Task: estimate the r²SCAN result for Be2CuNi (Fm-3m, cubic).
Answer: width of the photon-energy range with indefinite permittivity 0.00 eV, CIELAB chroma 16, lightness index L* 84, CIELAB a* -2, CIELAB yellow-blue coordinate b* 16 and lowest plasma energy ħω_p over all polarisations 8.56 eV

Task: estimate the PBEsol, from the optical spectrum result for LiCdGa (Pnma) (wavelength: 350, thickness: 10).
Answer: ħω_p (Drude) 3.70 eV

Task: estimate the PBE+D3(BJ) result for Ga4SeS3 (P3m1, trigonal) (biaxially strained by +2.4% in the (0001) plane).
Answer: a 3.737 Å, length of lattice vector c 15.36 Å, ρ_calc 4.057 g/cm³, average nearest-neighbour interatomic distance 2.410 Å, minimum first-shell coordination distance d_min of S 2.391 Å and longest center-to-vertex distance in the S coordination polyhedron 2.394 Å

Task: estimate the HSE06+D3 result for NaLiS (P4/nmm).
Answer: V/N 16 Å³ per atom

Task: estimate the r²SCAN result for Bi2PtSc4 (I4/mcm, tetragonal).
Answer: ρ_calc 7.65 g/cm³ and crystal binding energy relative to isolated atoms 4.68 eV atom⁻¹

Q: What does GGA-PBE give for CsCl-type iron monosilicide?
A: The net spin moment is 0.0 μ_B/atom.
As measured, FeSi (phase not stated) has a saturation moment per atom of 0.1 μB (5 K, disordered alloy, per Fe atom, magnetisation measurements).

Task: estimate the HSE result for HfRb2S3 (Cmcm, orthorhombic).
Answer: theoretical Eg^dir 2.84 eV

Task: estimate the r2SCAN result for GaAs grown at 1000 °C (anion share 0.15) with Be at a doping level of 10^18.85 cm⁻³.
Answer: log₁₀ of the hole density in cm⁻³ 18.85, solid solubility as log10(atoms/cm³) 20.29 and thermodynamic supersaturation -0.749 eV

Q: What does r²SCAN give for CuPtPd (P-3m1, trigonal)?
A: The heat of formation is -0.1 eV atom⁻¹.

Task: estimate the r2SCAN+rVV10 result for AgBaBr3 (Cmcm, orthorhombic).
Answer: ρ_calc 5.40 g/cm³, energy above the lowest-energy combination of other phases 17 meV atom⁻¹ and crystal binding energy relative to isolated atoms 3.66 eV atom⁻¹

Q: What does DFT-LDA give for hcp cadmium metal (under 2 GPa)?
A: The min. optical phonon freq. at Γ (imag. as negative) is 48.19 cm⁻¹.

Task: estimate the DFT-LDA result for SnCuLi2 (F-43m, cubic).
Answer: V/N 15 Å³ per atom
When it is measured, the volume is 15.49 Å³/atom (diffraction).